Computed values

double perovskite Y2NiRuO6 / r2SCAN+U / rms displacement u_rms of Ru along [100] at T = 298 K: 0.057 angstrom / rms displacement of Ru along the b axis at 298 K: 0.052 angstrom / u_rms,∥c(Ru, 298 K): 0.056 angstrom / rms displacement u_rms of O along [100] at T = 298 K: 0.077 angstrom / rms displacement of O along the b axis at 298 K: 0.075 angstrom / u_rms,∥c(O, 298 K): 0.078 angstrom
junction between GaAs and In0.5Ga0.5As0.25P0.75, coherently strained to (001)-oriented GaAs / HSE06 with spin–orbit coupling / CBO (In0.5Ga0.5As0.25P0.75 − GaAs): 0.044 eV / VBO (GaAs − In0.5Ga0.5As0.25P0.75): 0.283 eV / computed Eg(GaAs): 1.304 eV / computed Eg(In0.5Ga0.5As0.25P0.75): 1.632 eV
GaAl3AsSb3 in R3m, #160, +3% uniaxial strain along [1-100], other dimensions held / PET-OMat-S+D3(BJ) (machine-learned potential) / strain energy per atom: 7.536 meV/atom / σ (uniaxial, tension positive): 2.877 GPa
ordered Ta0.25Nb0.75C in Cmmm, #65 / r2SCAN meta-GGA / volume: 11.2 Å3/atom
SrAg in Pnma, #62 / r2SCAN meta-GGA / real permittivity ε′ at 633 nm: -8.3 / Im(ε) at 633 nm: 9.2
LaMnIrSi2(001) slab in I-4m2, #119, outermost layer half a layer of La, subsurface Si / r2SCAN meta-GGA / WF: 1.94 eV
PbSb2Te4 in R-3m, #166, valence-band holes / HSE06 with spin–orbit coupling / (S²σ/τ)_max at T = 300 K: 13 ×10¹⁰ W/(m K² s) / (S²σ/τ)_max at T = 600 K: 32 ×10¹⁰ W/(m K² s) / (S²σ/τ)_max at T = 900 K: 53 ×10¹⁰ W/(m K² s)
Ca5Ga2As6 in Pbam, #55 / r2SCAN meta-GGA / volume: 23.9 Å3/atom [measured: volume 23.90 Å³/atom (diffraction)]
hexagonal Mn5Si3 / r2SCAN meta-GGA / volume: 12.7 Å3/atom [measured: volume 12.44 Å³/atom (diffraction)]
ZrWO5 in C2/m, #12 / r2SCAN+rVV10 / magnetization M: 0.00 μ_B/atom
ordered Sn0.75Ge0.25Se in Pmn2_1, #31 / r2SCAN+rVV10 shifted to the HSE06 gap / long-wavelength refractive index: 5.45 / high-frequency dielectric constant: 29.7 / real part of the complex refractive index at 589 nm: 5.28 / long-wavelength refractive-index anisotropy: 0.592 / birefringence at 589 nm: 0.887 / lowest photon energy with direct absorption coefficient α_dir ≥ 1 μm⁻¹: 0.50 eV
Na2S4O6·2H2O in C2, #5 / r2SCAN meta-GGA / average self-force constant of Na: 53 N/m / average self-force constant of H: 286 N/m / average self-force constant of S: 657 N/m / average self-force constant of O: 423 N/m